Ca6 In1 Mg3 (#11); DFT-r2SCAN; plasma frequency: 2.43 eV; rms Fermi velocity: 3.26 ×10⁵ m/s; resistivity times mean free path: 29.9 ×10⁻¹⁶ Ω m²; lowest plasma frequency: 2.16 eV; highest plasma frequency: 2.62 eV; resistivity times mean free path along best axis: 25.4 ×10⁻¹⁶ Ω m²
C4 Nb3 Zr1 (#166), (0001)-oriented surface, terminated by half a layer of Zr, with C beneath; DFT-r2SCAN; surface energy: 3.68 J/m2
half-Heusler TiCoSn; DFT-HSE06; lattice constant a: 6.002 Å; vs experimental value: a = 6.009 Å (diffraction)
Sn4 Ta1 V3 (#38); DFT-PBEsol; density of states within about 0.4 eV of the Fermi level: 0.763 states/eV per atom; shear modulus (Hill average): 52.96 GPa; Young's modulus (Hill average): 137.3 GPa; highest zone-centre vibration of the computed cell: 269.0 cm⁻¹; energy of mixing from VSn and TaSn in the I4/mmm structure: 23.24 meV/atom; Poisson's ratio (Hill average): 0.296
Ag1 Ga1 S5 Zn3 (#1), Ag vacancy, site 1a: 0.5 0.13 0.4; r2SCAN with HSE06 band edges (remark: further charges may be stable); emission width at 300 K (electron capture at charge 0): 0.51 eV
Ca2 Sr1 Te3 (#164), n-type conduction; r2SCAN + SOC; Seebeck coefficient at 900 K (doping 1e+18 per cm³): -629 μV/K; Seebeck coefficient at 900 K (doping 1e+19 per cm³): -431 μV/K; Seebeck coefficient at 900 K (doping 1e+20 per cm³): -239 μV/K; Seebeck coefficient at 900 K (doping 1e+21 per cm³): -82 μV/K
B4 Cr2 V1 W3 (#38); DFT-r2SCAN; field gradient Vzz (V): 0.54 ×10²¹ V/m²; field gradient's asymmetry (V): 0.11; quadrupole coupling size (V): 0.680 MHz; highest NQR line (V): 0.145 MHz; field gradient Vzz (Cr): -0.56 ×10²¹ V/m²; field gradient's asymmetry (Cr): 0.57
scandium(III) chloride (#221); DFT (LDA); volume: 28.7 Å³/atom; vs experimental value: ScCl3 (R-3): volume = 26.11 Å³/atom (293 K, diffraction)
AgNi3Cu2 (P-3m1); DFT-HSE06; theoretical band gap: 0.00 eV
Ba2 S5 Sn1 Zn1 (#36); r2SCAN+rVV10 (remark: without LO-TO splitting); highest zone-center phonon frequency: 345 cm-1
NbAu2 (P6/mmm), -4.5% biaxial strain in the (11-20) plane, other dimensions held; DFT-r2SCAN; density of states within about 0.2 eV of the Fermi level: 0.272 states/eV per atom; energy relative to the unstrained cell: 121.5 meV/atom; mean in-plane stress, positive in tension: -28.45 GPa
Ge2 Hf1 O8 Si1 (#47), cell parameters taken from Ge2TiSiO8; MACE-MPA-0+D3(BJ) (machine-learned potential); shear modulus (Hill average): 129.6 GPa; Young's modulus (Hill average): 340.0 GPa; Poisson's ratio (Hill average): 0.311; longitudinal speed of sound in a polycrystal: 8.162 km/s; transverse speed of sound in a polycrystal: 4.272 km/s; elastic Debye temperature: 675.4 K